DFT results

Formula & Space group & System & Functional & Remark & Static dielectric constant κ & experiment \\
\hline
RbCl5 & Cm & - & r2SCAN+rVV10 & - & 7.2 & - \\
TlPd2S3 & R-3m & - & r2SCAN+rVV10 & - & 19.4 & - \\
NiP2 & R-3 & - & DFT (r2SCAN) & - & 28.2 & - \\
Tc3SnAs6 & #64 & - & r2SCAN+rVV10 & - & 38.3 & - \\
B2NP & #160 & - & DFT (PBE) & - & 9.7 & - \\
wurtzite CuI & - & [0001] axis strained by +1.6%, remaining dimensions unchanged & DFT (PBE) & doubtful & 7.9 & unstrained CuI (phase not stated): static permittivity 6.5 (4 K) \\
LiC & #71 & - & DFT (PBEsol) & - & 6.2 & - \\
Bi2O2S & #58 & - & r2SCAN+D4 & - & 233.3 & - \\
Pb2PoSe & #166 & - & r2SCAN+rVV10 & - & 472.5 & - \\
CaGeP2S6 & #4 & - & DFT (r2SCAN) & - & 14.4 & - \\
vacancy-ordered double perovskite Cs2TeCl6 & Fm-3m & +1% biaxial strain in the (001) plane & DFT (PBEsol) & - & 7.7 & - \\
wurtzite AlP & P63mc & +2% biaxial strain in the (0001) plane, other dimensions held & DFT (PBEsol) & - & 10.9 & unstrained AlP (F-43m): static permittivity 9.8 (compilation) \\
ZnCN2 & #122 & - & r2SCAN+rVV10 & - & 6.8 & - \\
Na5LuW4O16 & #12 & - & DFT-LDA & - & 6.7 & - \\
rutile-type ZrO2 & P42/mnm & - & DFT (r2SCAN) & - & 34.0 & ZrO2 (phase not stated): static permittivity 25 (approximate value) \\
CaCd2P2 & #164 & - & r2SCAN+rVV10 & - & 19.3 & - \\
Y2SiO4Se & #57 & - & hybrid DFT (HSE06) & - & 18.8 & - \\
zincblende CdSe & #216 & at the lattice parameters of CdS & DFT (PBE) & doubtful & 10.2 & unstrained CdSe (P63mc): static permittivity 10.2 (300 K, for longitudinal acoustic mode) \\
LiTcO4 & #227 & - & DFT (r2SCAN) & - & 6.2 & - \\
GaAl2B2N5 & #160 & -1.2% axial strain in the [0001] direction & DFT (PBE) & - & 11.3 & - \\
Sr4N2IF & #166 & - & DFT (r2SCAN) & - & 18.1 & - \\
wurtzite CdS & - & -1.2% (0001) biaxial strain & DFT (PBEsol) & doubtful & 9.5 & unstrained CdS (P63mc): static permittivity 9.53 (single crystal, SAW substrate) \\
ordered Hf0.75Zr0.25O2 & #111 & - & DFT (r2SCAN) & doubtful: two programs disagree under PBEsol & 95.0 & - \\
YCd2InO5 & #194 & - & DFT (PBEsol) & doubtful & 14.0 & - \\
K3AgCl4 & #160 & - & r2SCAN+rVV10 & - & 4.8 & - \\
NaCl-type LiI & - & - & DFT (PBEsol) & - & 14.1 & static permittivity 16.85 \\
Sr3As14 & #14 & - & r2SCAN+rVV10 & - & 16.4 & - \\
ordered Ga0.5Al0.5As & #156 & - & r2SCAN+rVV10 & - & 11.7 & - \\
ordered AlSe0.5S0.5 & #187 & - & PBE+D3(BJ) & - & 8.3 & - \\
BN & #160 & - & hybrid DFT (HSE06) & - & 4.2 & BN (phase not stated): static permittivity 4.15 (283 K, at 1 MHz) \\
NaH2PO3Te & #8 & - & DFT (PBEsol) & - & 8.1 & - \\
K2PtH4 & #139 & [100] axis strained by -2.4%, remaining dimensions unchanged & DFT (PBEsol) & - & 5.8 & - \\